MoSSe monolayer (S side down) on a NbN (100) electrode by r2SCAN+rVV10 with HSE06 band edges (remark: this method failed a lab check: a barrier's change between two contacts, against spectra) => n-type Schottky barrier 0.349 eV, p-type Schottky barrier 1.598 eV
(100)-oriented Sc$_2$S$_3$ surface (Fddd), d$_{slab}$ = 3.7 Å by DFT (LDA) (remark: doubtful: it includes the strain energy of another functional's geometry) => surface energy 0.97 J/m^2
W2B (I4/mcm) by DFT (LDA) => density of states within about 0.4 eV of the Fermi energy 0.554 states/eV per atom
(201)-oriented Th$_2$NiB$_{10}$ surface (Pbam), top layer 2 B, then B by DFT (r2SCAN) => half the trace of the surface stress tensor (tensile positive) 1.7 N/m
Ti$_8$Ni$_3$Ru (P4/mmm) by DFT (r2SCAN) => modulus of elasticity in shear 71.7 GPa, tensile modulus 187 GPa, Poisson coefficient 0.30, ρ 6.24 g/cm³, inverse volume compressibility 156 GPa, universal anisotropy factor A$_U$ 0.15
Mg2NbN3 (Cmc21) by DFT (r2SCAN) => energy above the convex hull 44 meV/atom, atomisation energy per atom 5.23 eV per atom, ρ 3.86 g/cm³
SiSeS (P3$_2$21) by DFT (r2SCAN) => magnetic moment 0.00 μB per atom
(11$\bar{2}$0)-oriented SrNiH$_6$ surface (R$\bar{3}$m), d$_{slab}$ = 7.0 Å by r2SCAN+rVV10 => surface energy 0.80 J/m^2
HfVAl$_2$ (P4/mmm) by DFT (r2SCAN) => electric field gradient V$_{zz}$ at Hf 10.3 ×10²¹ V/m², hafnium electric field gradient (EFG) asymmetry parameter 0.00, Hf quadrupolar coupling magnitude 837 MHz, highest NQR transition frequency for Hf 179 MHz, electric field gradient V$_{zz}$ at V 2.40 ×10²¹ V/m², vanadium electric field gradient (EFG) asymmetry parameter 0.00
Mn$_2$RuC$_6$P$_6$ (P$\bar{3}$1m) by hybrid DFT (HSE06) (remark: not the ground state) => minimum optical phonon frequency ω$_{min}$ at the Γ point (imaginary modes negative) 49.48 cm-1
U3TiGe5 (P63/mcm) by DFT (r2SCAN) => ρ 10.23 g/cm³, energy relative to competing phases -65 meV/atom, atomisation energy per atom 5.04 eV per atom, density of states at the Fermi level 0.88 per eV per atom
NaBH$_3$ (P$\bar{1}$), lithium atom occupying a sodium lattice site, 1 in every 12 substituted by PBEsol+D3(BJ) (remark: doubtful: it includes the strain energy of another functional's geometry) => substitutional energy 0.00 eV
CaTm$_2$O$_4$ (Fd$\bar{3}$m) by hybrid DFT (HSE06) (remark: 4f levels left out) => theoretical minimum direct energy gap 5.81 eV
K$_3$Nb$_2$AsSe$_{11}$ (Cc) by PBE0 => theoretical minimum direct energy gap 2.75 eV
Co (Im-3m) by DFT (r2SCAN) => plasma frequency 8.86 eV, rms band velocity at the Fermi level 5.98 ×10⁵ m/s, ρ$_{0λ}$ product 4.39 ×10⁻¹⁶ Ω m², transport spin polarisation 25 % [experiment: Co (P63/mmc): plasma energy 3.97 eV (Drude fit by eye to infrared optical constants), product of resistivity and mean free path 12.2 10⁻¹⁶ Ω m² (film, by Fuchs' model, Fuchs-Sondheimer fit of resistivity against thickness)]
Ca$_2$NiCoN$_2$ (P4$_2$/mnm) by hybrid DFT (HSE06) => theoretical minimum direct energy gap 0.84 eV